r2SCAN meta-GGA gives GaVSi2 (P4_2/mnm) a magnetic moment of 0.00 Bohr magnetons per atom.

HSE06 hybrid DFT predicts that the (001) surface of SrSc2S4 (Pnma) (ending in S over Sr, from the bulk band edges) has a valence band maximum below the vacuum level of 6.14 eV.

r2SCAN meta-GGA predicts that InSbSe (Pm) has a refractive index n for polarisation along θ = 82° from z, φ = 0° from x of 2.598, a refractive index n for polarisation along θ = 8° from z, φ = 180° from x of 2.762 and a refractive index for light polarized along the b axis of 3.002.

r2SCAN meta-GGA predicts that GaNi5Si (P4/mmm) has a Ni–Si nearest-neighbor distance of 2.26 Å, a Ni–Ga nearest-neighbor distance of 2.50 Å and a shortest Ni–Ni distance of 2.50 Å.

r2SCAN meta-GGA predicts that the IrNiZr(011) surface (Imma) (spin polarisation off) has a surface energy of 2.23 J m⁻².

r2SCAN meta-GGA predicts that La vacancy in amorphous La2Si2O7 (mean over sites) (remark: the same calculation in HSE06 failed its lab check; a learned potential made the glass) has a (-2/-1) double acceptor level above the valence band of 1.63 eV, a (-3/-2) triple acceptor level above the valence band of 0.90 eV and a (-3/-1) transition level above the valence band of 1.27 eV.

r2SCAN + spin-orbit coupling predicts that valence-band holes in Sn2As2Te5 (P-3m1) (remark: The undoped crystal's own electrons and holes change the coefficient by 10 μV/K or more up to 10¹⁹ per cm³ at 300 K, up to 10²⁰ at 600 K and up to 10²⁰ at 900 K, and the second set's often at heavier doping and lower temperature too. Those values hang on the gap, and on giving electrons and holes the same relaxation time. r2SCAN usually makes a gap too narrow) has a peak relaxation-time-normalized power factor at 300 K of 25 ×10¹⁰ W/(m K² s) and a peak relaxation-time-normalized power factor at 600 K of 43 ×10¹⁰ W/(m K² s).

TPSS predicts that ordered TiMo0.5W0.5Ge2Si2 (C222) (remark: doubtful: it includes the strain energy of another functional's geometry) has an enthalpy of formation of -0.37 eV per atom.

r2SCAN meta-GGA predicts that Au3Cu3Pd2 (Immm) has an average Bader volume of Pd of 15.2 Å³, an average Bader volume of Cu of 11.2 Å³ and an average Bader volume of Au of 17.8 Å³.

r2SCAN meta-GGA predicts that Nb4CaO6 (P4/mmm) has an elastic shear modulus of 99 GPa and a Young's modulus E of 255 GPa.

rVV10 gives C4H6O2 (Fdd2) (remark: doubtful) a direction-averaged hole mass mh (harmonic mean) of 4.269 m_0.

r2SCAN meta-GGA predicts that SnGa2ZnSr (Imm2) has a bulk resistivity at room temperature of 33.3 μΩ cm.

r2SCAN meta-GGA predicts that the AlNiGe(110) surface (F-43m) (thickness t = 3.9 Å) has a surface energy of 1.45 J m⁻².

HSE06+BSE gives CaTeMoO6 (P-421m) a ground-state direct-exciton binding energy of 0.798 eV, an energy of the lowest optically active exciton of 3.591 eV, a strong-absorption onset (α = 10 μm⁻¹) of 3.455 eV, a reflectance (589 nm) of 15.60 % and a refractive index n (λ = 589 nm) of 2.305.

r2SCAN+rVV10 gives AlCuBr4 (P-42c) (evaluated at temperature T = 300 K) a lattice thermal conductivity of 0.74 W/(m K), a phonon thermal conductivity of the isotopically pure crystal of 0.74 W/(m K), a lattice contribution to the thermal conductivity with 100 nm grains of 0.61 W/(m K), a phonon thermal diffusivity Dph of 0.53 mm²/s, an isochoric heat capacity per unit volume of 1.40 MJ/(m³ K) and a Cv-weighted anharmonic phonon linewidth as % of frequency of 3.9.

r2SCAN meta-GGA gives TiCrNi6 (P-6m2) an enthalpy of formation of -0.20 eV per atom.

r2SCAN+rVV10 gives C13H8ClF2NO (P-1) a convex hull distance ΔE_hull of 300 meV/atom, a cohesive energy Ec of 5.24 eV per atom and a mass per unit volume of 1.68 g/cm^3.

DFT-LDA gives NiMnP (P4/nmm) a D(E) averaged from about 0.2 eV below to about 0.2 eV above EF of 0.899 states/eV per atom, a spin polarization ratio near the Fermi energy of -0.04 % and a largest local magnetic moment (spin contribution) of 3.330 μB.

r2SCAN+U predicts that MoLaO4 (I4_1/a) has an average Bader volume of La of 17.6 Å³, an average Bader volume of Mo of 11.3 Å³ and an average Bader volume of O of 14.1 Å³.

r2SCAN meta-GGA gives the In5Ru4La9(110) surface (I4/mmm) (outermost layer In, subsurface 2 Ru) a surface energy of 0.95 J m⁻².

HSE06 hybrid DFT predicts that SnAgYTe3 (Cmcm) has a theoretical bandgap of 0.67 eV.

r2SCAN meta-GGA predicts that YAB (Al3YB4O12) has a V/N of 9.0 Å3/atom. Experimentally, it has a volume of 9.02 Å³/atom (diffraction).

r2SCAN+rVV10 with HSE06 band edges gives P63/mmc WSe2(0001) on I4/mmm Tb2O2Te(101) (remark: 4f levels left out) a VBO (film − the substrate) of -0.99 eV and a CBO (film − the substrate) of -1.33 eV.

r2SCAN+rVV10 gives C8H5CuN7O2 (P-1) an average Bader volume of Cu of 9.4 Å³, an average Bader volume of C of 9.9 Å³, an average Bader volume of O of 15.0 Å³, an average Bader volume of N of 13.0 Å³ and an average Bader volume of H of 6.4 Å³.

r2SCAN + spin-orbit coupling predicts that CB electrons in BeHg3Te4 (P-43m) (remark: The undoped crystal's own electrons and holes change the coefficient by 10 μV/K or more up to 10¹⁸ per cm³ at 600 K and up to 10¹⁸ at 900 K, and the second set's often at heavier doping and lower temperature too. Those values hang on the gap, and on giving electrons and holes the same relaxation time. r2SCAN usually makes a gap too narrow. HSE06 gives these bands a gap of 0.63 eV) has a Seebeck coefficient S at T = 900 K and doping concentration 1e+18 cm⁻³ of -151 μV K⁻¹ and a Seebeck coefficient S at T = 900 K and doping concentration 1e+19 cm⁻³ of -137 μV K⁻¹.

r2SCAN+rVV10 gives tetragonal pentaerythritol (C5H12O4) a convex hull distance ΔE_hull of 160 meV/atom, a cohesive energy Ec of 4.22 eV per atom and a mass per unit volume of 1.50 g/cm^3.

r2SCAN+rVV10 predicts that C14H18O3 (P2_1) has an enthalpy of formation of -0.22 eV per atom.

r2SCAN+rVV10 gives RhCuRb2Br6 (P-3m1) a V/N of 28.1 Å3/atom.

r2SCAN meta-GGA gives Cd4Pd13Ce6 (Im-3m) a V/N of 20.6 Å3/atom.

r2SCAN+rVV10 predicts that C17H19NO2 (P-1) has a convex hull distance ΔE_hull of 185 meV/atom, a cohesive energy Ec of 4.89 eV per atom and a mass per unit volume of 1.28 g/cm^3.

r2SCAN+rVV10 with HSE06 band edges gives a niobium monovacancy (V_Nb) in Nb2PS10 (P2_12_12) (4c site (0.21, 0.75, 0.43), most favorable growth conditions for this defect) (remark: further charges may be stable) a formation energy at the VBM for charge state +1 of 2.16 eV, a formation energy at the VBM for charge state 0 of 1.73 eV, a formation energy at the VBM for charge state -1 of 2.50 eV, a formation energy at the VBM for charge state -2 of 4.27 eV and a formation energy at the VBM for charge state -3 of 6.90 eV.

r2SCAN meta-GGA gives Ba3Ge2B6O16 (P-1) an rms vibrational amplitude of barium along a single axis at T = 298 K of 0.089 Å, an rms vibrational amplitude of germanium along a single axis at T = 298 K of 0.069 Å, an rms vibrational amplitude of boron along a single axis at T = 298 K of 0.077 Å and an rms vibrational amplitude of oxygen along a single axis at T = 298 K of 0.097 Å.